Simulation summary

Within PBEsol+DMFT, B35 iron germanide (FeGe) is found to have an electronic heat capacity coefficient γ of 53.14 mJ/(mol K²). When FeGe (P213) is measured, the Sommerfeld coefficient is 10.6 mJ/(mol K²) (at low temperatures, from the heat capacity, on single crystals).

Ru2AlSi (Fm-3m) was studied in PBEsol+DMFT, where its electronic heat capacity coefficient γ equals 4.208 mJ/(mol K²).

Within PBEsol+DMFT, Co3Ni (R-3m) is found to have an electronic heat capacity coefficient γ of 55.44 mJ/(mol K²).

MoCu5 (Cmmm) (in the MoNi5 lattice) was studied in PBEsol+DMFT, where its electronic heat capacity coefficient γ equals 16.650 mJ/(mol K²).

Within PBEsol+DMFT, HfNb2Zr3GeSi2 (Amm2) is found to have an electronic heat capacity coefficient γ of 7.911 mJ/(mol K²).

Hf4NbS8Te2 (P3m1) was studied in PBEsol+DMFT, where its electronic heat capacity coefficient γ equals 13.14 mJ/(mol K²).

Within PBEsol+DMFT, a La3FeC3(001) slab (Cmcm) (thickness t = 5.4 Å) is found to have an electronic heat capacity coefficient γ of 22.043 mJ/(mol K²).

FeZn2Al6 (P-62m) (ε_biax = -0.5% in the (0001) plane) was studied in PBEsol+DMFT, where its electronic heat capacity coefficient γ equals 11.880 mJ/(mol K²).

Within PBEsol+DMFT, Rh3Ge2 (P-3m1) is found to have an electronic heat capacity coefficient γ of 3.615 mJ/(mol K²).

NbW4 (I4/m) was studied in PBEsol+DMFT, where its electronic heat capacity coefficient γ equals 4.590 mJ/(mol K²).

CaCo2SiSb (I4mm) (ε_biax = -1.2% in the (001) plane) was studied in PBEsol+DMFT, where its electronic heat capacity coefficient γ equals 9.715 mJ/(mol K²).

Within PBEsol+DMFT, CoCu3Al4 (P4/mmm) is found to have an electronic heat capacity coefficient γ of 8.592 mJ/(mol K²).

Within PBEsol+DMFT, NiPt (I41/amd) is found to have an electronic heat capacity coefficient γ of 14.966 mJ/(mol K²). As measured, Pt0.5Ni0.5 (alloy, disordered fcc, Fm-3m) has a Sommerfeld coefficient of 12.81 mJ/(mol K²) (polycrystal, disordered, low-temperature specific heat).

Within PBEsol+DMFT, VW3 (P4/mmm) is found to have an electronic heat capacity coefficient γ of 3.764 mJ/(mol K²).

Within PBEsol+DMFT, CoAu2CuSn4 (P3m1) is found to have an electronic heat capacity coefficient γ of 9.936 mJ/(mol K²).

Within PBEsol+DMFT, Co2AlSiGe (Cm) is found to have an electronic heat capacity coefficient γ of 4.320 mJ/(mol K²).

Within PBEsol+DMFT, IrCo2Pt (R-3m) is found to have an electronic heat capacity coefficient γ of 45.84 mJ/(mol K²).

RuCoSi (P4/nmm) was studied in PBEsol+DMFT, where its electronic heat capacity coefficient γ equals 13.977 mJ/(mol K²).

a MgRh2In(110) slab (Fm-3m) (thickness t = 4.4 Å) was studied in PBEsol+DMFT, where its electronic heat capacity coefficient γ equals 7.040 mJ/(mol K²).

Within PBEsol+DMFT, Ba2NiP (R3m) is found to have an electronic heat capacity coefficient γ of 7.216 mJ/(mol K²).

Within PBEsol+DMFT, CoW (Pm-3m) (remark: not the ground state) is found to have an electronic heat capacity coefficient γ of 17.410 mJ/(mol K²).

Mo2Ir3Co3 (Pm) was studied in PBEsol+DMFT, where its electronic heat capacity coefficient γ equals 29.600 mJ/(mol K²).

Within PBEsol+DMFT, Ta2WVC4 (Amm2) is found to have an electronic heat capacity coefficient γ of 13.312 mJ/(mol K²).

PtNi2Cu3 (P3m1) was studied in PBEsol+DMFT, where its electronic heat capacity coefficient γ equals 31.422 mJ/(mol K²).

Within PBEsol+DMFT, NbAl (Cmmm) is found to have an electronic heat capacity coefficient γ of 2.346 mJ/(mol K²).

Within PBEsol+DMFT, Nb2Re7 (P-3m1) is found to have an electronic heat capacity coefficient γ of 16.983 mJ/(mol K²).

Co3Ga2Ge (Cmmm) (+3.6% shear strain between [100] and [001]) was studied in PBEsol+DMFT, where its electronic heat capacity coefficient γ equals 33.114 mJ/(mol K²).

TaWCo9Cu (R3m) was studied in PBEsol+DMFT, where its electronic heat capacity coefficient γ equals 110.20 mJ/(mol K²).

Within PBEsol+DMFT, cobalt distannide (CoSn2) (I4/mcm) (-2.25% [001] uniaxial strain) is found to have an electronic heat capacity coefficient γ of 4.545 mJ/(mol K²).

Within PBEsol+DMFT, Ti2CSb (P63/mmc) is found to have an electronic heat capacity coefficient γ of 6.964 mJ/(mol K²).

Ti3NiS6 (R-3) (-3% uniaxial strain along [1-100]) was studied in PBEsol+DMFT, where its electronic heat capacity coefficient γ equals 11.82 mJ/(mol K²). In the lab, unstrained Ni0.3333TiS2 (alloy) shows a Sommerfeld coefficient of 10 mJ/(mol K²).

Rh4Au2Ni5 (P-1) was studied in PBEsol+DMFT, where its electronic heat capacity coefficient γ equals 78.09 mJ/(mol K²).